r²SCAN+rVV10 predicts that hexagonal GaTe has a computed energy gap of 0.50 eV. In experiments on GaTe (P63/mmc), the smallest direct gap is 1.45 eV (film, optical transmission).

HSE12 predicts that Cu2Al3 intermetallic (No. 164) (uniaxial [1-100] strain of +2.4%, laterally clamped) has a computed energy gap of 0.00 eV.

GFN1-xTB (tight binding) predicts that B2AsP (No. 115) (m/n superlattice, m = 1, n = 1) has a computed energy gap of 1.61 eV.

WC gives Bi2SiO5 (No. 36) a computed energy gap of 2.72 eV.

HSE06 gives Ti2La2SiO9 (No. 12) a computed energy gap of 4.25 eV.

HSE06 gives CsRbCa2Bi2 intermetallic (No. 99) a computed energy gap of 1.60 eV.

HSE06 gives cesium cadmium sulfide (Cs2CdS2) (No. 72) (+1.6% (010) biaxial strain) a computed energy gap of 3.20 eV.

GW (G₀W₀@HSE06) gives lead hafnium tin oxide (Pb2HfSnO6) (No. 123) a computed energy gap of 3.52 eV.